DFT results

According to r²SCAN, tetragonal Ti4SiBi2 (I4/mcm) has a calculated band gap of 0.00 eV. At the PBEsol+U level, trigonal MgCd3S3Te (P3m1) (at 4 GPa) (remark: doubtful: the gap is so narrow that the bands may be crossed or inverted) shows a calculated band gap of 0.14 eV. At the r²SCAN+rVV10 level, cubic P (Pa-3) shows a calculated band gap of 1.70 eV. Experiment gives P (black phosphorus (orthorhombic), Cmce) a band gap of 0.33 eV (4.4 K, scanning tunneling spectroscopy). According to rMS-RPBEl, cubic BiSnIn (F-43m) has a calculated band gap of 0.00 eV. At the DD-RSH-CAM with spin-orbit coupling level, hexagonal AlGaTe2 (P-6m2) shows a calculated band gap of 1.10 eV. According to G0W0 with spin-orbit coupling, monoclinic YLiSiO4 (P21/c) has a calculated band gap of 8.17 eV. At the HSE06 level, a chemically disordered alloy of BaSixGe1−xO3 (x = 0.5) (P212121) shows a calculated band gap of 5.76 eV. At the HSE06 level, Ca2Ge (Fm-3m) shows a calculated band gap of 1.03 eV. At the HSE06 level, orthorhombic Zn4TeSSe2 (P2221) (2 + 2 superlattice) shows a calculated band gap of 2.11 eV. According to HSE06, orthorhombic AuAgCs8Br6 (Immm) has a calculated band gap of 2.77 eV. At the HSE06 level, monoclinic V2TiSrO8 (C2/c) shows a calculated band gap of 3.94 eV. According to LDA, SrMn2As2 (P-3m1) has a calculated band gap of 0.00 eV. At the TASK level, tetragonal Al4GaP5 (I-4m2) shows a calculated band gap of 2.46 eV. According to DSH, rhombohedral InBN2 (R3m) has a calculated band gap of 2.08 eV. According to MS-B86bl, hexagonal NbS (P-6m2) (+1% biaxial strain in the (10-10) plane) has a calculated band gap of 0.00 eV. At the revTPSS level, orthorhombic Pu (Fddd) (+1.2% biaxial strain in the (010) plane) shows a calculated band gap of 0.00 eV. Experimentally, unstrained Pu (γ, orthorhombic, Fddd) has a band gap of 0 eV (metallic, no gap). At the r²SCAN level, monoclinic BiSb3Se6 (P21/m) shows a calculated band gap of 0.58 eV. According to PBEsol, the (010) surface of Y3BiTe2 (C2/m) (13.0 Å film) has a calculated band gap of 0.00 eV. According to r²SCAN+rVV10, orthorhombic CdSrBaAsP (Cmc21) has a calculated band gap of 1.06 eV. According to HSE06, cubic AlAgPdZr (F-43m) has a calculated band gap of 0.00 eV. According to HSE06, trigonal SnAs4Se7 (P-3m1) has a calculated band gap of 0.49 eV. At the HSE06 level, monoclinic PaLaSr2N4 (P2/m) shows a calculated band gap of 1.70 eV. At the GW (G0W0@r²SCAN) level, monoclinic Be2Sr3O5 (P21/c) shows a calculated band gap of 6.45 eV. At the DD-RSH-CAM level, triclinic ScK3H5F (P1) shows a calculated band gap of 6.55 eV.